First-principles data

At the LAK level, L12 scandium trialuminide shows a cell volume per atom of 17 Å³/atom.
According to r²SCAN+rVV10, monoclinic Mo2BrF5 [Cm, #8] has a cell volume per atom of 17 Å³/atom.
According to PBEsol, CuAu-ordered Ga0.5Al0.5N ((001) in-plane biaxial strain of -0.5%) has a cell volume per atom of 11 Å³/atom.
At the r2SCAN level, trigonal Li4BeGeSi2 [P3m1, #156] shows a cell volume per atom of 16 Å³/atom.
At the r2SCAN level, LiPSO6 [P1] shows a cell volume per atom of 13 Å³/atom.
According to r2SCAN, trigonal LuAlF6 [P-31c, #163] has a cell volume per atom of 13 Å³/atom.
At the PET-OMat-S (machine-learned potential) level, hexagonal lithium phosphide ((0001) in-plane biaxial strain of -2%) shows a cell volume per atom of 14 Å³/atom. Measurements on unstrained Li3P (P63/mmc) find a volume of 14.63 Å³/atom (167 K, diffraction).
According to SCAN, cubic mercury telluride [F-43m, #216] (under 8 GPa pressure) has a cell volume per atom of 30 Å³/atom. Measurements on HgTe (F-43m) at ambient pressure find a volume of 33.85 Å³/atom (diffraction).
At the r²SCANh level, Eu2CoSi2O7 [P-421m] shows a cell volume per atom of 14 Å³/atom.
According to r2SCAN, BaCo2Ge2O7 [C2/c] has a cell volume per atom of 14 Å³/atom.
According to r²SCAN+rVV10, orthorhombic LiMg5NiCrO8 [Immm, #71] has a cell volume per atom of 9 Å³/atom.
According to r2SCAN, trigonal Sr2LaNi [P-3m1, #164] has a cell volume per atom of 40 Å³/atom.
According to r2SCAN, hexagonal Lu5Pb3 [P63/mcm, #193] has a cell volume per atom of 27 Å³/atom.
According to PBEsol, tetragonal WMoGeSi3 [P4mm, #99] has a cell volume per atom of 14 Å³/atom.
At the r2SCAN level, tetragonal LaMgPb [I4/mmm, #139] shows a cell volume per atom of 30 Å³/atom.
According to r2SCAN, Rb4TiO4 [C2/c] has a cell volume per atom of 22 Å³/atom.
At the r2SCAN level, orthorhombic GdPdAl [Pnma, #62] shows a cell volume per atom of 20 Å³/atom.
According to r²SCAN+rVV10, hexagonal Ba3NbN3 [P63/m, #176] has a cell volume per atom of 24 Å³/atom.
According to r2SCAN, trigonal ordered Ge0.25Si0.75 [P3m1, #156] has a cell volume per atom of 21 Å³/atom.
At the PBEsol level, trigonal Ag2NiO2 [P-3m1, #164] shows a cell volume per atom of 12 Å³/atom. Experiment gives Ag2NiO2 (R-3m) a volume of 11.82 Å³/atom (diffraction).
At the r2SCAN level, cubic K2NaRhF6 [Fm-3m, #225] shows a cell volume per atom of 14 Å³/atom. When K2NaRhF6 (Fm-3m) is measured, the volume is 14.62 Å³/atom (diffraction).
According to r2SCAN, orthorhombic zinc selenite [Pnma, #62] has a cell volume per atom of 11 Å³/atom. In experiments on ZnSeO3 (Pbca), the volume is 13.40 Å³/atom (diffraction).
According to r2SCAN, monoclinic Ba2ZnH6 [C2, #5] has a cell volume per atom of 17 Å³/atom.
At the r²SCAN+D3(BJ) level, B1 sodium fluoride (under uniaxial strain of +2% in the [111] direction) shows a cell volume per atom of 12 Å³/atom. Experimentally, unstrained NaF (Fm-3m) has a volume of 12.44 Å³/atom (303 K, diffraction).